Calculations on Mo5GeB2 (space group I4/mcm) with r²SCAN+rVV10 yield a formation enthalpy of -0.3 eV atom⁻¹.
Calculations on TaTl2F6 (space group F-43m) with r2SCAN yield a mass density of 3.99 g/cm³, a cohesive energy E_c of 4.52 eV atom⁻¹ and an electronic density of states at the Fermi level N(E_F) of 0.54 per eV per atom.
With r²SCAN+rVV10, we obtain for lead(II) bromide (PbBr2) (space group Fm-3m) a formation enthalpy of -1.0 eV atom⁻¹. As measured, PbBr2 (Pnma) has a formation enthalpy of -67.1 kcal/mol.
Calculations on Sc2TcPt (space group Fm-3m) with r2SCAN yield a mass density of 9.39 g/cm³, an energy above the convex hull of competing phases of 50 meV atom⁻¹, a cohesive energy E_c of 5.79 eV atom⁻¹ and an electronic density of states at the Fermi level N(E_F) of 0.55 per eV per atom.
Calculations on Pd3H2 (space group P-3m1) with r²SCAN+rVV10 yield a mass density of 10.86 g/cm³, an energy above the convex hull of competing phases of 17 meV atom⁻¹, a cohesive energy E_c of 3.67 eV atom⁻¹ and an electronic density of states at the Fermi level N(E_F) of 0.25 per eV per atom.
Calculations on NaTeF5 (space group Cm) with r2SCAN yield a Fröhlich coupling constant for electrons of 4.80, a binding energy of the large electron polaron of 217.0 meV, a Fröhlich polaron mass for electrons of 3.197 m0, a Fröhlich polaron coupling constant α_h of valence-band holes of 12.43, a high-frequency dielectric constant ε_∞ used in the polaron model of 2.13 and an ε_static (polaron model input) of 4.9.
Calculations on delafossite CuScO2 (space group R-3m) with PBEsol yield a V/N of 13 Å³/atom. In experiments on CuScO2 (R-3m), the volume is 12.75 Å³/atom (diffraction).
Calculations on dinickel boride (Ni2B) (space group I4/mcm) with r2SCAN yield a V/N of 9 Å³/atom. Experimentally, Ni2B (I4/mcm) has a volume of 8.82 Å³/atom (diffraction).
Calculations on M-fergusonite lutetium niobate with r2SCAN yield a high-frequency dielectric constant ε_∞ of 4.62, a lowest zone-center optical phonon frequency of 114 cm-1 and a maximum phonon frequency ω_max at Γ (with NAC) of 843 cm-1.
With CHGNet 0.3.0 (machine-learned potential), we obtain for ZnMgO2 (space group R-3m) ((0001) biaxial strain, ε = -2.4%) a V/N of 10 Å³/atom.
Calculations on beta-gallium(II) selenide (space group P63/mmc) with HSE06 yield a computed energy band gap of 2.2 eV. In experiments on it, the band gap is 1.98 eV (295 K, optical absorption).
With PBEsol+D3, we obtain for berndtite (tin(IV) sulfide) (space group P-3m1) (uniaxial strain ∥ [1-100]: -0.75%) a V/N of 22 Å³/atom.
Calculations on the neutral Bi(Sb) defect (site 2 of 3) in BiSb3Se3Te3 (space group Cm) (30 atoms per supercell) with PBE+D3(BJ) yield an average nearest-neighbor outward relaxation at the defect site of 0.054 Å and a displacement d_max of the most displaced host atom of 0.095 Å.
Calculations on IrLiRb2F6 (space group Fm-3m) with HISS yield a computed E_g (HISS) of 5.78 eV and an offset of the lowest direct gap above the band gap calculated with HISS of 0.00 eV.
With r²SCAN+U+rVV10, we obtain for CrCsF4 (space group P-62m) a formation enthalpy of -3.1 eV atom⁻¹.
With r²SCAN+U+rVV10, we obtain for CrBaO2 (space group P4/mmm) a V/N of 15 Å³/atom.